Calculated properties

Formula, Symmetry, System, Theory, Remark, Result, lab value
MgGeO3 ilmenite, -, -, optB86b-vdW, -, calculated bandgap 3.89 eV, "MgGeO3 (Pbca): optical gap 5.68 eV (polycrystal, 295 K, diffuse reflectance)"
Ba2PtAu3Sb4, P-4m2, -, r2SCAN+rVV10, -, spectral position of the reflectivity minimum 690 nm; reflectance at the dip minimum 44 %, -
tetragonal SrHfO3, -, biaxially strained by -0.75% in the (110) plane, optB88-vdW, -, "ΔE vs. the undeformed cell 1.865 meV per atom; average in-plane normal stress (+ tensile, − compressive) -2.948 GPa", -
AlAs, P42/mnm, -, HSE06, -, calculated minimum direct band gap 2.308 eV, AlAs (F-43m): smallest direct gap 3.13 eV (Gamma-Gamma)
BaIn(BF4)F2, P1, holes, r2SCAN + SOC, "The holes are so heavy that they may hop rather than move in bands, which the calculation assumes", "S (900 K, doping 1e+18 cm⁻³) 817 μV K⁻¹; S (900 K, doping 1e+19 cm⁻³) 618 μV K⁻¹; S (900 K, doping 1e+20 cm⁻³) 420 μV K⁻¹; S (900 K, doping 1e+21 cm⁻³) 220 μV K⁻¹", -
SrNiAs, I41md, -, r2SCAN, -, Bader volume averaged over Sr sites 18.1 Å³; Bader volume averaged over Ni sites 18.4 Å³; Bader volume averaged over As sites 26.8 Å³, -
NiAl, P213, -, HSE06, -, DOS near EF (about ±0.2 eV) 0.243 states/eV per atom, -
HfMoP(11-20) surface, P-62m, "top layer Mo, then 2 Hf and, on the other side, top layer 2 Mo, then 3 P", r2SCAN, -, mean surface energy γ 2.62 J m⁻²; isotropic part of the mean tensile surface stress 1.9 N/m, -
Zr2Pd2Al, P4/mbm, -, r2SCAN, -, E_f -0.69 eV per atom, -
YPO2S, P3m1, -, PBEsol, -, calculated bandgap 2.01 eV, -
Zr2MnRh, P4/mmm, -, r2SCAN, -, average spin moment per Mn atom including induced moments 2.06 μB, -
Ba3Sc2TaO9, P-3m1, -, r2SCAN, -, C11 253 GPa; C12 90.8 GPa; C13 97.0 GPa; C33 260 GPa; C44 92.0 GPa; C14 -4.7 GPa, -
cubic TiN(100)/cubic CsF(100) Schottky contact, -, -, r2SCAN+rVV10 with HSE06 band edges, this method failed a lab check: a barrier's change between two metals on one substrate, n-type Schottky barrier 0.317 eV; p-type Schottky barrier 7.03 eV, -
Co3O5F, P2/m, -, r2SCAN+U, -, C11 341 GPa; C12 144 GPa; C13 176 GPa; C22 447 GPa; C23 91.3 GPa; C33 256 GPa, -
NbMnIrAl, F-43m, "(110) surface, 6.4 Å film", HSE06, -, calculated bandgap 0.00 eV, -
AuLi3, Pm-3m, -, HISS, doubtful, average Fermi velocity 8.018 10⁵ m/s, -
triclinic In4Sn3O12(001) with an orthorhombic HfSi2(021) overlayer, -, -, r2SCAN+rVV10, -, shortest interfacial contact distance 1.66 angstrom; interfacial dipole energy -0.27 eV, -
V2WPd, Cmmm, -, r2SCAN, -, spectral width of the indefinite-permittivity range 0.00 eV; average interband dielectric loss factor ε″ over the 800–2500 nm band 53, -
K3BaCu7S6, C2/m, -, r2SCAN, -, C46 7.6 GPa, -
cinnabar (HgS), P3221, "Hg vacancy, in the growth that favours it most", r2SCAN+rVV10 with HSE06 band edges, -, defect formation energy at mid-gap 1.39 eV, -
a-Te21.6O69.2W7.7Zr1.5, -, -, r2SCAN+rVV10, a learned potential made the glass, dielectric constant (electronic part) 4.57; static relative permittivity 26.9, -
O3-NaScO2, -, -, the RPA on formation and cohesion (on r2SCAN's orbitals), -, ΔEf^RPA -3.15 eV per atom; atomisation energy per atom within the random phase approximation (RPA) 5.62 eV per atom, -
SrCaNF, R3m, -, r2SCAN, -, electron effective mass mn* (density of states) 0.40 m₀; NC (300 K) 6.4e+18 cm⁻³; energy difference between the first and second conduction bands 2.08 eV; valence-band hole effective mass 5.8 m₀; hole DOS mass mdh 32 m₀; effective density of states in the valence band at 300 K 4.6e+21 cm⁻³, -
Ti6NbPt5, P2/m, -, r2SCAN, -, magnetization M 0.00 μB per atom, -